Computed values

| Crystal | Symmetry | Case | Theory | Remark | Calculated band-gap energy [eV] | expt. |
|---|---|---|---|---|---|---|
| Sr2Ga2TaSbO10 | P2/c | - | DFT-HSE06 | - | 4.57 | - |
| Zr₅RuFe₄ | P4/mmm | - | DFT-HSE06 | - | 0.00 | - |
| defect chalcopyrite ZnAl₂Te₄ | - | - | DFT-HSE06 | - | 2.45 | - |
| FrLaZnSe₃ | Cmcm | - | DFT-HSE06 | - | 2.98 | - |
| Sn₂HfGeN₄ | Cm | +1% uniaxial strain along [010] | RS-DDH | - | 1.88 | - |
| Ag₂As₃ | C2/m | - | DFT-HSE06 | - | 0.77 | - |
| Zr₃S₃Se₂Te | P3m1 | on the lattice of Ti3S3Se2Te | r²SCAN+D3(BJ) | - | 0.00 | - |
| Ba3Al2Si4 | C2/m | - | DFT-r2SCAN | - | 0.00 | - |
| SrMg₂Pt | R3m | - | DFT (LDA) | - | 0.00 | - |
| CaZnBiH | P3m1 | - | MS0 | - | 0.59 | - |
| Ba₂SrIn₂Bi₄ | C2/m | - | DFT-HSE06 | - | 0.00 | - |
| kesterite-type Cu₂ZnSnS₄ | - | - | vdW-DF3-opt2 | - | 0.06 | - |
| Sc₃AlN₄ | Pm-3m | - | B3LYP | - | 1.91 | - |
| ZrCu₂Sn | Fm-3m | - | HSE12 | - | 0.00 | - |
| LiMg₆InS₈ | Fm-3m | - | DFT-HSE06 | - | 2.90 | - |
| WO₃ | P-42₁m | -2.25% biaxial strain in the (100) plane | DFT-HSE06 | doubtful: two programs disagree under PBEsol | 2.64 | WO3 (P21/c): band gap = 2.6 eV (n-type) |
| Ca₂FeTa₂O₈ | C2/c | - | DFT-HSE06 | - | 3.38 | - |
| Ti₃Ni₂(110) surface | P4/mmm | 4.2 Å film | DFT-HSE06 | - | 0.00 | - |
| SrCdSn₂O₆ | P-1 | - | DFT-HSE06 | - | 3.32 | - |
| CoNi₅As | P4/mmm | - | DFT-HSE06 | - | 0.00 | - |
| BaFeCoP2 | I-4m2 | (100) surface, 7.4 Å film | DFT (LDA) | - | 0.00 | - |
| Hf₃Ta₂WN₆ | P3m1 | - | sX-LDA | - | 0.00 | - |
| LuₓBi₁₋ₓVO₄ (x = 0.5) | I4₁/a | chemically disordered alloy | DFT-HSE06 | - | 3.55 | - |
| Ag₄Zn₂Si₂Se₃S₅ | P1 | +4.5% uniaxial strain along [100] | evGW@r²SCAN | - | 2.60 | - |
| BaCaCdP₂ | Cmc2₁ | on the lattice of BaCaZnP2 | SG4 | - | 0.73 | - |
| CrO₂Cl₂ | P2₁ | at 1.5 GPa | HSE06+D3 | - | 3.48 | - |
| HfRh₅ | Cmmm | +1% biaxial strain in the (001) plane, other dimensions held | DFT-PBEsol | - | 0.00 | - |
| AuInZrS₃ | Cmcm | - | DFT-HSE06 | - | 0.61 | - |
| YZnAsO | P6₃mc | - | r²SCAN+rVV10 | - | 1.54 | YZnAsO (P4/nmm): band gap = 1.9 eV (optical) |
| C₆H₇BrN₂O₂ | Fdd2 | - | DFT-HSE06 | - | 3.11 | - |
| ZrSnO₄ | I-4m2 | - | MN15 | - | 6.66 | - |
| AgCuSb₂Te₂S₂ | Cmc2₁ | - | DFT-HSE06 | - | 1.07 | - |